First-principles data

With PBEsol+DMFT, we obtain for HfTi$_2$Li$_3$ intermetallic (space group P4/mmm) an electronic heat capacity coefficient of 34.578 mJ/(mol K²).

With r²SCAN, we obtain for the rhodium copper antimonide Rh$_6$Cu$_5$Sb (space group Cmmm) an E_above_hull of 80 meV per atom, a cohesive energy (E$_{coh}$) of 4.58 eV per atom, a density of states at the Fermi level of 1.04 per eV per atom, a band value of the electronic specific heat coefficient of 29.5 mJ/(mol K²), a density ρ of 10.94 g/cm3 and a formation enthalpy with spin-orbit coupling of -0.024 eV per atom.

Calculations on the scandium nickel phosphide ScNi$_2$P$_2$ (space group P$\bar{3}$m1) with PBEsol+DMFT yield an electronic heat capacity coefficient of 12.895 mJ/(mol K²).

Calculations on Pd$_6$CuAg$_2$Zn$_3$ intermetallic (space group P$\bar{1}$) with PBEsol+DMFT yield an electronic heat capacity coefficient of 9.18 mJ/(mol K²).

Calculations on Zr$_3$Mn$_8$Al intermetallic (space group Cm) with r²SCAN yield an E_above_hull of 63 meV per atom, a cohesive energy (E$_{coh}$) of 4.01 eV per atom, a density of states at the Fermi level of 0.69 per eV per atom, a band value of the electronic specific heat coefficient of 19.4 mJ/(mol K²) and a density ρ of 6.41 g/cm3.

Calculations on RhAu$_2$Bi$_4$ intermetallic (space group C2/m) with r²SCAN+rVV10 yield an E_above_hull of 83 meV per atom, a cohesive energy (E$_{coh}$) of 3.40 eV per atom, a density of states at the Fermi level of 0.48 per eV per atom, a band value of the electronic specific heat coefficient of 7.98 mJ/(mol K²), a density ρ of 12.81 g/cm3 and a formation enthalpy with spin-orbit coupling of 0.035 eV per atom.

Calculations on CaIn$_2$GaSn intermetallic (space group Cmcm) with r²SCAN yield an E_above_hull of 106 meV per atom, a cohesive energy (E$_{coh}$) of 2.86 eV per atom, a density of states at the Fermi level of 0.40 per eV per atom, a band value of the electronic specific heat coefficient of 4.75 mJ/(mol K²), a density ρ of 6.14 g/cm3 and a formation enthalpy with spin-orbit coupling of -0.269 eV per atom.

With r²SCAN+rVV10, we obtain for Se2O5 (space group P21/c) a constant-volume heat capacity at 50 K of 34.3 J/(mol K), a constant-volume heat capacity at 100 K of 66.5 J/(mol K), a constant-volume heat capacity at 200 K of 107.1 J/(mol K), a constant-volume heat capacity at 298 K of 129.5 J/(mol K), a constant-volume heat capacity at 600 K of 158.2 J/(mol K) and a constant-volume heat capacity at 1000 K of 168.0 J/(mol K).

With r²SCAN, we obtain for Ta$_2$NbRu intermetallic (space group P4/mmm) an E_above_hull of 0.0 meV per atom, a cohesive energy (E$_{coh}$) of 7.47 eV per atom, a density of states at the Fermi level of 0.44 per eV per atom, a band value of the electronic specific heat coefficient of 4.12 mJ/(mol K²), a density ρ of 13.87 g/cm3 and a formation enthalpy with spin-orbit coupling of -0.320 eV per atom.

Calculations on the magnesium zirconium oxide MgZrO$_3$ (space group R3c) with r²SCAN yield a vibrational entropy at 50 K of 2.5 J/(mol K), a vibrational entropy at 100 K of 14.5 J/(mol K), a vibrational entropy at 200 K of 50.0 J/(mol K), a vibrational entropy at 298 K of 83.5 J/(mol K), a vibrational entropy at 600 K of 158.5 J/(mol K) and a vibrational entropy at 1000 K of 219.0 J/(mol K).

With r²SCAN, we obtain for MgRh$_6$SiP$_3$ (space group P$\bar{6}$m2) an E_above_hull of 0.0 meV per atom, a cohesive energy (E$_{coh}$) of 5.32 eV per atom, a density of states at the Fermi level of 0.41 per eV per atom, a band value of the electronic specific heat coefficient of 10.7 mJ/(mol K²) and a density ρ of 8.37 g/cm3.

With PBEsol+DMFT, we obtain for CrNi$_5$ intermetallic (space group P4/mmm) an electronic heat capacity coefficient of 60.66 mJ/(mol K²).

Calculations on Mg6Pd2Au (space group P-3m1) with r²SCAN yield an E_above_hull of 57 meV per atom, a cohesive energy (E$_{coh}$) of 2.90 eV per atom, a density of states at the Fermi level of 0.33 per eV per atom, a band value of the electronic specific heat coefficient of 6.93 mJ/(mol K²), a density ρ of 5.69 g/cm3 and a formation enthalpy with spin-orbit coupling of -0.473 eV per atom.

Calculations on ScIrPdGa intermetallic (space group I$\bar{4}$m2) with r²SCAN yield an E_above_hull of 21 meV per atom, a cohesive energy (E$_{coh}$) of 5.39 eV per atom, a density of states at the Fermi level of 0.25 per eV per atom, a band value of the electronic specific heat coefficient of 2.40 mJ/(mol K²), a density ρ of 11.13 g/cm3 and a formation enthalpy with spin-orbit coupling of -0.854 eV per atom.

Calculations on L12 ZrPt3 (space group Pm-3m) with r²SCAN yield a mean coefficient of linear thermal expansion at room temperature of 8.352 ×10⁻⁶ K⁻¹, a mean Gruneisen parameter ⟨γ⟩ (300 K) of 2.475, a C$_p$ at room temperature of 98.36 J/(mol K) and an absolute entropy at 298.15 K of 151.80 J/(mol K).

With GGA-PBEsol, we obtain for RhPSe (space group P2$_1$3) a wavenumber of the lowest-lying optical phonon at the Brillouin zone centre (negative if imaginary) of 141.3 cm^-1, a mean coefficient of linear thermal expansion at room temperature of 6.219 ×10⁻⁶ K⁻¹, a mean Gruneisen parameter ⟨γ⟩ (300 K) of 1.407, a C$_p$ at room temperature of 65.91 J/(mol K) and an absolute entropy at 298.15 K of 70.20 J/(mol K).

Calculations on Ti$_4$SnC$_2$P (space group P$\bar{6}$m2) with r²SCAN yield an E_above_hull of 22 meV per atom, a cohesive energy (E$_{coh}$) of 6.05 eV per atom, a density of states at the Fermi level of 0.29 per eV per atom, a band value of the electronic specific heat coefficient of 5.52 mJ/(mol K²), a density ρ of 5.51 g/cm3 and a formation enthalpy with spin-orbit coupling of -0.976 eV per atom.

With DFT-LDA, we obtain for B1 LiBr a mean coefficient of linear thermal expansion at room temperature of 38.72 ×10⁻⁶ K⁻¹, a mean Gruneisen parameter ⟨γ⟩ (300 K) of 1.877, a C$_p$ at room temperature of 49.84 J/(mol K) and an absolute entropy at 298.15 K of 69.14 J/(mol K). Measurements on it find a linear thermal expansion coefficient of 48.9 10⁻⁶/K (295 K, compiled room-temperature measurements), a Grüneisen parameter of 1.7 (298.15 K, thermodynamic), a heat capacity of 11.69 cal/(mol K) (298 K) and a standard entropy of 74.27 J/(mol K) (298.15 K).

Calculations on ZrTi$_2$Mo intermetallic (space group P4/mmm) with r²SCAN yield an E_above_hull of 61 meV per atom, a cohesive energy (E$_{coh}$) of 5.18 eV per atom, a density of states at the Fermi level of 1.56 per eV per atom, a band value of the electronic specific heat coefficient of 14.72 mJ/(mol K²) and a density ρ of 6.50 g/cm3.

With r²SCAN, we obtain for GdCu4Tl (space group F-43m) an E_above_hull of 8 meV per atom, a cohesive energy (E$_{coh}$) of 3.78 eV per atom, a density of states at the Fermi level of 0.01 per eV per atom, a band value of the electronic specific heat coefficient of 0.12 mJ/(mol K²) and a density ρ of 10.77 g/cm3.

With r²SCAN, we obtain for the yttrium aluminum oxide Y$_6$Al$_2$O (space group Fm$\bar{3}$m) an E_above_hull of 77 meV per atom, a cohesive energy (E$_{coh}$) of 4.72 eV per atom, a density of states at the Fermi level of 0.67 per eV per atom, a band value of the electronic specific heat coefficient of 14.13 mJ/(mol K²) and a density ρ of 4.57 g/cm3.

Calculations on the barium copper gold oxide Ba$_2$CuAuO$_4$ (space group P4/mmm) (-3% biaxial strain parallel to (100)) with PBEsol+DMFT yield an electronic heat capacity coefficient of 20.608 mJ/(mol K²).

With r²SCAN, we obtain for Sr$_3$Ag$_3$Sn$_8$ intermetallic (space group C2/m) an E_above_hull of 68 meV per atom, a cohesive energy (E$_{coh}$) of 3.19 eV per atom, a density of states at the Fermi level of 0.32 per eV per atom, a band value of the electronic specific heat coefficient of 10.5 mJ/(mol K²), a density ρ of 6.70 g/cm3 and a formation enthalpy with spin-orbit coupling of -0.329 eV per atom.

With PBEsol+DMFT, we obtain for HfFe2B2 (space group I4/mmm) an electronic heat capacity coefficient of 28.560 mJ/(mol K²).

With r²SCAN+DMFT at 600 K with a fixed double counting, we obtain for Ti2TaSi2 (space group P4/mbm) a magnetic-ion contribution to the states at the poorer edge of the DMFT gap (0 if there is no gap or a wide band sets it) of 0.00 % and an electronic heat capacity coefficient by DMFT of 5.20 mJ/(mol K²).

Calculations on the hafnium iron copper phosphide Hf$_4$FeCuP$_2$ (space group Pm) (uniaxial strain ∥ [001]: +1%) with PBEsol+DMFT yield an electronic heat capacity coefficient of 13.672 mJ/(mol K²).

With r²SCAN, we obtain for Fe$_4$PdAl$_5$ intermetallic (space group P4/mmm) an E_above_hull of 42 meV per atom, a cohesive energy (E$_{coh}$) of 4.41 eV per atom, a density of states at the Fermi level of 0.46 per eV per atom, a band value of the electronic specific heat coefficient of 10.8 mJ/(mol K²) and a density ρ of 6.08 g/cm3.

Calculations on the magnesium rhodium silicide MgRh$_2$Si (space group Fm$\bar{3}$m) with PBEsol+DMFT yield an electronic heat capacity coefficient of 2.548 mJ/(mol K²).

With r²SCAN+rVV10, we obtain for the holmium manganese telluride Ho$_6$MnTe$_2$ (space group P$\bar{6}$2m) a constant-volume heat capacity at 50 K of 120.6 J/(mol K), a constant-volume heat capacity at 100 K of 187.2 J/(mol K), a constant-volume heat capacity at 200 K of 214.2 J/(mol K), a constant-volume heat capacity at 298 K of 219.6 J/(mol K), a constant-volume heat capacity at 600 K of 223.2 J/(mol K) and a constant-volume heat capacity at 1000 K of 224.1 J/(mol K).

Calculations on the niobium nickel aluminum germanide Nb$_2$Ni$_4$Al$_3$Ge$_3$ (space group I4/mmm) with PBEsol+DMFT yield an electronic heat capacity coefficient of 6.16 mJ/(mol K²).

Calculations on Ta3Ir4Zn (space group P4/mmm) with r²SCAN yield an E_above_hull of 66 meV per atom, a cohesive energy (E$_{coh}$) of 7.31 eV per atom, a density of states at the Fermi level of 0.73 per eV per atom, a band value of the electronic specific heat coefficient of 13.68 mJ/(mol K²), a density ρ of 18.65 g/cm3 and a formation enthalpy with spin-orbit coupling of -0.580 eV per atom.

With r²SCAN, we obtain for the manganese phosphide Mn$_5$P$_4$ (space group I4/m) an E_above_hull of 52 meV per atom, a cohesive energy (E$_{coh}$) of 3.80 eV per atom, a density of states at the Fermi level of 0.57 per eV per atom, a band value of the electronic specific heat coefficient of 12.15 mJ/(mol K²) and a density ρ of 4.84 g/cm3.